compound & space group & case & method & G [GPa] & elastic modulus (E) [GPa] & experiment \\
\hline
MgIrSb & No. 216 & - & r2SCAN & 40 & 107 & - \\
sodium borofluoride & No. 20 & - & PBE & 1.3 & 3 & - \\
K2PtBi2 & No. 63 & - & r2SCAN+rVV10 & 10 & 25.5 & - \\
Re5BC2 & No. 156 & - & r2SCAN & 273 & 670 & - \\
LuAlO3 & Pnma & - & r2SCAN & 128 & 323 & - \\
ScAlCO & No. 166 & - & r2SCAN & 130 & 316 & - \\
LaLuSc2O6 & No. 26 & - & r2SCAN & 84 & 216 & - \\
half-Heusler titanium cobalt antimonide & - & - & PBE & 76 & 193 & Young's modulus = 196 GPa (sound velocities) \\
TaReO6 & No. 148 & - & r2SCAN & 64 & 135 & - \\
Zr4Zn3Ga11 & No. 47 & - & PBE & 37 & 99 & - \\
SnF4 & I4/mmm & - & r2SCAN+rVV10 & 45 & 108 & - \\
ordered Ba0.5Ca0.5Be2N2 & No. 124 & - & r2SCAN+rVV10 & 37 & 100 & - \\
TlPb2Br5 & I4/mcm & - & r2SCAN+rVV10 & 13 & 33 & - \\
SrTa2Cl12 & No. 98 & nonmagnetic calculation & r2SCAN+rVV10 & 6 & 15.7 & - \\
GdOs2Si2 & No. 139 & - & r2SCAN & 91 & 231 & - \\
ScNiAs & No. 216 & - & r2SCAN & 76 & 189 & - \\